Simulation summary

| Crystal | Space group | System | Functional | Remark | Result | experiment |
|---|---|---|---|---|---|---|
| K1 Nd1 S2 | R-3m, no. 166 | Nd monovacancy (VNd) | r2SCAN+rVV10 with HSE06 band edges | further charges may be stable | emission width at 300 K (electron capture at charge -2) 0.43 eV | - |
| Cs1 Gd1 Te4 | P4/nbm, no. 125 | - | r2SCAN+rVV10 | - | net moment 0.00 μB per atom | - |
| α-Al2O3 | R-3c | Ga on Al's site next to N on O's site | hybrid DFT (HSE06) | another spin is within 0.1 eV | net spin moment (charge +1) 0 μB | - |
| C1 Sb1 Ti6 | R-3, no. 148 | - | r2SCAN+rVV10 | - | volume 16.2 Å³ per atom | - |
| GdCuSTe | R-3m | -1% uniaxial strain along [0001] | hybrid DFT (HSE06) | - | net moment 1.75 μB per atom | - |
| Au3 Cs1 K2 Sb2 | R-3m, no. 166 | - | WC | - | bulk modulus 22 GPa | - |
| Al2 Co1 Ni1 | Cm, no. 8 | - | rev-vdW-DF2 | doubtful: it includes the strain energy of another functional's geometry | energy of formation -0.52 eV per atom | - |
| Li4 Mo4 N16 Re3 Ta3 | Amm2, no. 38 | - | hybrid DFT (HSE06) | - | calculated band gap 0.86 eV | - |
| Ga2 Sr1 Te4 | Cccm, no. 66 | - | r2SCAN+rVV10 and r2SCAN | - | strongest infrared line 181 cm-1; strongest infrared line's intensity 457 km/mol; total infrared intensity 1293 km/mol; highest polar longitudinal frequency 224 cm-1 | - |
| As2 Ba1 Cr2 | I4/mmm, no. 139 | - | r2SCAN+SOC | - | magnetic anisotropy constant 0.69 MJ/m³; magnetic anisotropy energy 0.24 meV per magnetic atom | - |
| F6 Ni2 Pd1 | P-31m, no. 162 | - | r2SCAN+U | - | mean electron mass 3.30 electron masses | - |
| Al2 Fe1 Mg1 Rh4 | P4/mmm, no. 123 | - | DFT (PBEsol) | without LO-TO splitting | top optical phonon 384 cm⁻¹ | - |
| Ba1 O6 Ru1 Te1 | P312, no. 149 | - | DFT (r2SCAN) | - | sizes of spin moments (with spin-orbit coupling, Ru) 1.16 μB | - |
| Al4 S7 Sn1 | Pmn2_1, no. 31 | - | hybrid DFT (HSE06) | - | calculated band gap 3.87 eV | - |
| Sr2MoO4 | Immm | - | r2SCAN+U | metallic, and in good metals electrons carry most of the heat | bulk over shear modulus 1.89; longitudinal sound speed 6.59 km/s; transverse sound speed 3.67 km/s; mean sound speed 4.08 km/s; Debye temperature 501 K; minimum lattice thermal conductivity 1.3 W/(m K) | - |
| chalcopyrite MgSiP2 | - | - | vdW-DF-cx | - | volume 20.9 Å³ per atom | volume 20.65 Å³/atom (diffraction) |
| Au2 Ca8 Ni1 | C2/m, no. 12 | - | DFT (r2SCAN) | - | mean Bader basin volume (Ca) 24.0 Å³; mean Bader basin volume (Ni) 48.2 Å³; mean Bader basin volume (Au) 57.7 Å³ | - |
| K6 O9 Se2 | P4_12_12, no. 92 | - | r2SCAN shifted to the HSE06 gap | - | refractive index at 589 nm (across c) 1.64; refractive index at 589 nm (along c) 1.65 | - |
| F8 Na2 Sr1 U1 | I-4m2, no. 119 | - | hybrid DFT (HSE06) | - | calculated band gap 3.43 eV | - |
| Fe1 Ni1 Sb2 Zr2 | R3m, no. 160 | for T = 300 K | DFT (r2SCAN) | - | lattice thermal conductivity (a) 16 W/(m K); lattice thermal conductivity (b) 16 W/(m K); lattice thermal conductivity (c) 16 W/(m K) | - |
| Ca1 Ga4 Pt2 Y1 | Amm2, no. 38 | - | DFT (r2SCAN) | - | plasma frequency 4.66 eV; rms Fermi velocity 6.10 ×10⁵ m/s; resistivity times mean free path 15.0 ×10⁻¹⁶ Ω m²; lowest plasma frequency 3.97 eV; highest plasma frequency 5.55 eV; resistivity times mean free path along best axis 10.7 ×10⁻¹⁶ Ω m² | - |
| B2 O6 Sr3 | R-3c, no. 167 | (0001) surface plane, BO3 termination above 3 Sr | DFT (r2SCAN) | - | surface energy 0.60 J/m² | - |
| Ca2 F8 Si1 | C2/m, no. 12 | (110) surface plane, F termination above F and Si, from the bulk band edges | hybrid DFT (HSE06) | - | surface electron affinity 1.91 eV | - |
| C2 Ca1 N2 O2 | R3c, no. 161 | - | hybrid DFT (HSE06) | - | calculated least direct gap 5.25 eV | - |
| Fe6 Sc1 Ti5 | Immm, no. 71 | - | DFT (r2SCAN) | - | mean interband ε2 from 800 to 2500 nm 13 | - |
| Cd1 Cl12 Cs4 In2 | R-3m, no. 166 | - | PET-OMAD-S (machine-learned potential) | - | shear modulus (Hill average) 9.34 GPa; Young's modulus (Hill average) 23.75 GPa; elastic constant C11 35.26 GPa; elastic constant C12 11.67 GPa; elastic constant C13 9.53 GPa; elastic constant C33 25.92 GPa | - |
| Bi5 O12 V2 | C2, no. 5 | - | r2SCAN+U | - | mean Bader charge (Bi) 2.01 e; mean Bader charge (V) 2.24 e; mean Bader charge (O) -1.21 e | - |
| Al4 In1 Ni15 | P4/mmm, no. 123 | - | r2SCAN+SOC | - | spin magnetisation 0.23 T | - |
| Ba1 F5 Sb1 | Pbcm, no. 57 | - | DFT (r2SCAN) | - | mean on site force constant (Ba) 102 N/m; mean on site force constant (Sb) 321 N/m; mean on site force constant (F) 92 N/m | - |
| Pt5 Sb1 Zr1 | P4/mmm, no. 123 | - | DFT (r2SCAN) | - | lattice constant a 4.024 Å; lattice constant c 7.662 Å; density 15.91 g/cm³; mean distance to the nearest neighbour 2.755 Å | - |
| Bi2 Ni1 O6 Sn1 | P2_1/c, no. 14 | - | r2SCAN+U | - | bulk over shear modulus 2.49; longitudinal sound speed 5.20 km/s; transverse sound speed 2.66 km/s; mean sound speed 2.98 km/s; Debye temperature 381 K; minimum lattice thermal conductivity 1.1 W/(m K) | - |
| Te3 Tl5 | I4/mcm, no. 140 | - | r2SCAN+rVV10 | - | bulk modulus 32 GPa | - |